Simulation summary

At the r2SCAN with HSE06 band edges level, the interface between GaSr and a-SiO2 (remark: a learned potential made the glass; doubtful) shows an E_F − E_v at the interface of 6.37 eV. At the r²SCAN level, a RhPb2 contact on AlAs(001) shows an interface energy per unit area of 0.61 J/m2. At the r²SCAN level, tetragonal zirconium iron hydride (Zr2FeH5) (P4/ncc) shows a cell volume per atom of 8.5 Å^3/atom. At the r²SCAN level, LaMnOSe2 (C2/m) shows a formation enthalpy of -2.10 eV per atom. At the DFT-LDA level, tetragonal PdAuZn intermetallic (I4mm) ((001) biaxial strain, ε = +1.5%) shows a cell volume per atom of 14.6 Å^3/atom. At the HSE level, monoclinic Ta2OCl8 (C2/m) shows a calculated E_g of 4.09 eV. According to r²SCAN, monoclinic Mn2FePt8 intermetallic (C2/m) has an electric field gradient (EFG) V_zz at manganese nuclei of -1.68 ×10²¹ V/m², a manganese electric field gradient (EFG) asymmetry parameter of 0.11, a Mn quadrupolar coupling constant C_Q (absolute value) of 13.4 MHz, a highest nuclear quadrupole resonance frequency of manganese of 4.01 MHz, an electric field gradient (EFG) V_zz at iron nuclei of -2.07 ×10²¹ V/m² and an iron electric field gradient (EFG) asymmetry parameter of 0.03. According to r²SCAN, orthorhombic MgPtSn intermetallic (Pnma) has an average Bader volume of Mg of 6.5 Å³, an average Bader volume of Pt of 30.1 Å³ and an average Bader volume of Sn of 22.1 Å³. According to r2SCAN+rVV10 shifted to the HSE06 gap, monoclinic Ca2ZnBi2 intermetallic (P2_1/c) has a n_∞ of 3.77, an electronic part of the relative permittivity (ε_el) of 14.2, a n(589 nm) of 4.69, a Δn (long-wavelength limit) of 0.103, a birefringence Δn at 589 nm of 0.364 and a direct-transition absorption onset at α = 1 × 10⁴ cm⁻¹ of 0.95 eV. At the AM05 level, In4Sb3P (Cm) (remark: doubtful: it includes the strain energy of another functional's geometry) shows a mixing energy relative to InSb and InP in the P63mc structure of 37.98 meV per atom. According to r2SCAN+SOC, monoclinic Cu2Ge3O8 (C2/m) has an orbital moment μ_L of Cu for spins parallel to [0.14 1 0.13] of 0.033 Bohr magnetons and an orbital moment μ_L of Cu for spins parallel to [1 −0.43 0.92] of 0.034 Bohr magnetons. Experimentally, MgMoO4 (C2/m) has a volume of 13.23 Å³/atom (293 K, diffraction). At the r²SCAN level, β-MgMoO4 shows a cell volume per atom of 13.4 Å^3/atom. At the r²SCAN level, trigonal La6Ge2RuS14 (P3) shows an electric field gradient (EFG) V_zz at ruthenium nuclei of -0.81 ×10²¹ V/m², a ruthenium electric field gradient (EFG) asymmetry parameter of 0.00, a Ru quadrupolar coupling constant C_Q (absolute value) of 9.04 MHz and a highest nuclear quadrupole resonance frequency of ruthenium of 2.71 MHz. At the r²SCAN level, monoclinic LiGaSi2O6(1 0 0) (C2/c) (O termination above O and Si, from the bulk band edges) shows a valence band maximum below the vacuum level of 9.26 eV. According to r²SCAN, Al2CrS4 (P-1) has a C24 of 15.1 GPa, a C25 of 3.9 GPa, a C26 of -8.6 GPa, a C34 of 16.1 GPa, a C35 of 18.6 GPa and a C36 of -6.1 GPa. According to r²SCAN, rhombohedral Y4Rh2Cu intermetallic (R-3m) has an unscreened free-electron (Drude) plasma energy of 4.16 eV, a minimum Drude plasma frequency over polarization directions of 3.91 eV, a ħω of the lowest plasmon of 11.32 eV, a plasmonic figure of merit −ε′/ε″ at 633 nm of 0.38, a solar absorptance at zero transmittance of 45 % and a light transmittance τ_v of a 10 nm layer of 39 %. According to r2SCAN+rVV10, triclinic C14H14CdO8 (P-1) has a formation enthalpy of -0.51 eV per atom. According to r²SCAN, neutral Vac_Zn in tetragonal calcium zinc nitride (Ca2ZnN2) (I4/mmm) (Zn-rich limit) has an unrelaxed formation energy E_f of 4.05 eV and a total magnetic moment change ΔM of 2 Bohr magnetons. According to r2SCAN+rVV10, monoclinic ordered Rb1.5Na0.5NpTe3 (C2/m) has a valence-band hole effective mass at an angle of 8° to the reciprocal axis a* of 6.8 m0, a m* of holes at 8° from the c-axis of 9.1 m0 and a hole mass along the b-axis of 10 m0. Experimentally, ZnIn2Se4 (I-4) has a band gap of 1.82 eV (defect chalcopyrite, photoelectric). According to GW (G₀W₀@r2SCAN), defect chalcopyrite ZnIn2Se4 has a calculated E_g of 2.22 eV. According to r2SCAN+SOC, hexagonal potassium gold arsenide (K5AuAs2) (P6_3/mmc) has a hole-band spin splitting of 0.00 meV, a valence-band linear Rashba/Dresselhaus spin-splitting coefficient of 0.00 eV Å, a conduction-electron spin splitting of 0.00 meV and a linear spin-splitting coefficient of the conduction band of 0.00 eV Å. According to r²SCAN, hexagonal FeCu3 intermetallic (P-6m2) has an imaginary part of the interband dielectric function at 3 eV of 12 and an imaginary part of the interband dielectric function at 5 eV of 5.6. At the HSE level, Mg on Si's site next to Si on C's site in 4H-SiC (P63mc) (remark: shallow levels aren't counted) shows a most negative stable charge state of -2 e. According to r²SCAN, B_C in hexagonal Sc4GeC2Bi (P-6m2) (1/8 substitution) (remark: doubtful: the cells may differ in a second way, such as a distortion that only some of them made, so their differences needn't come from the stated change) has a substitution energy of 1.58 eV. According to r2SCAN+rVV10, CaAl2Si2-type BaCd2As2 has a shortest Cd–As distance of 2.74 angstrom and a shortest Ba–As distance of 3.30 angstrom. According to r²SCAN, orthorhombic SrTeO4 (Pbcn) (at T = 600 K) has a wavenumber below which modes carry 50% of the heat in a polycrystal with 100 nm grains of 58 cm-1 and a wavenumber below which modes carry 90% of the heat in a polycrystal with 100 nm grains of 337 cm-1. At the r²SCAN level, tetragonal V5WRu4 intermetallic (P4/mmm) shows a ρ × λ (worst axis) of 12.3 ×10⁻¹⁶ Ω m² and a spin polarization of the current of 29 %. According to r2SCAN+rVV10, trigonal lithium bismuth magnesium bromide (LiBiMgBr6) (P-31c) has a mean atoms-in-molecules (AIM) charge on Li of 0.92 e, a mean atoms-in-molecules (AIM) charge on Bi of 1.54 e, a mean atoms-in-molecules (AIM) charge on Mg of 1.71 e and a mean atoms-in-molecules (AIM) charge on Br of -0.70 e. According to GGA-PBEsol, cubic Nb3Fe intermetallic (Fm-3m) has a lowest Γ-point phonon frequency excluding acoustic modes (imaginary reported as negative) of 213.5 cm-1. According to TASK, Sn2H2Cl4 (P21/c) (remark: doubtful) has an effective mass of electrons of 2.26 m0. At the r²SCAN level, Sn_Ga in amorphous Ga40O60 (mean over sites, Fermi level at the valence band's top, against grey Sn and α-Ga) (remark: the same calculation in HSE06 failed its lab check; a learned potential made the glass) shows an E_f (q = +1) of -0.39 eV, an E_f (q = 0) of 2.42 eV and an E_f (q = -1) of 4.83 eV. According to r²SCAN, orthorhombic TiPt3 intermetallic (Pmmn) has a calculated E_g of 0.00 eV.